{"compound": "bcc K", "measured": "C44 1.88 GPa (single crystal, 298 K, adiabatic)", "method": "r2SCAN+rVV10", "elastic stiffness coefficient c33 [GPa]": 4.2, "elastic stiffness coefficient c44 [GPa]": 2.7, "elastic stiffness coefficient c66 [GPa]": 2.7}
{"compound": "Sc6PtS2", "space_group": "P-62m", "method": "r2SCAN", "elastic stiffness coefficient c33 [GPa]": 129.8, "elastic stiffness coefficient c44 [GPa]": 64.50, "ν_H": 0.377, "longitudinal wave velocity of the polycrystalline aggregate [km/s]": 4.852, "S-wave velocity of the polycrystalline material [km/s]": 2.157, "θ_D from the mean sound velocity [K]": 271.4}
{"compound": "tetragonal TaNb6", "space_group": "I4/mmm", "method": "PBEsol", "elastic stiffness coefficient c33 [GPa]": 271.6, "elastic stiffness coefficient c44 [GPa]": 20.43, "ν_H": 0.413, "longitudinal wave velocity of the polycrystalline aggregate [km/s]": 4.813, "S-wave velocity of the polycrystalline material [km/s]": 1.854, "θ_D from the mean sound velocity [K]": 241.0}
{"compound": "HfB2O5", "space_group": "P21/c", "method": "optB86b-vdW", "elastic stiffness coefficient c33 [GPa]": 441, "elastic stiffness coefficient c44 [GPa]": 151, "elastic stiffness coefficient c66 [GPa]": 132}
{"compound": "rhombohedral Li2Ni3Si", "space_group": "R-3m", "method": "PBEsol", "elastic stiffness coefficient c33 [GPa]": 237.0, "elastic stiffness coefficient c44 [GPa]": 63.24, "ν_H": 0.269, "longitudinal wave velocity of the polycrystalline aggregate [km/s]": 6.466, "S-wave velocity of the polycrystalline material [km/s]": 3.637, "θ_D from the mean sound velocity [K]": 526.2}
{"compound": "tetragonal RhPdP", "space_group": "P4/nmm", "method": "r2SCAN", "elastic stiffness coefficient c33 [GPa]": 350.7, "elastic stiffness coefficient c44 [GPa]": 36.55, "ν_H": 0.348, "longitudinal wave velocity of the polycrystalline aggregate [km/s]": 5.296, "S-wave velocity of the polycrystalline material [km/s]": 2.554, "θ_D from the mean sound velocity [K]": 351.4}
{"compound": "hexagonal WC", "space_group": "P-6m2", "measured": "C33 972 GPa (single crystal, ultrasonic pulse-echo), C44 328 GPa (single crystal, ultrasonic pulse-echo)", "method": "revTPSS", "elastic stiffness coefficient c33 [GPa]": 978, "elastic stiffness coefficient c44 [GPa]": 327, "elastic stiffness coefficient c66 [GPa]": 245}
{"compound": "spinel-type K2Zn(CN)4", "method": "r2SCANh", "elastic stiffness coefficient c33 [GPa]": 26.8, "elastic stiffness coefficient c44 [GPa]": 3.6, "elastic stiffness coefficient c66 [GPa]": 3.6}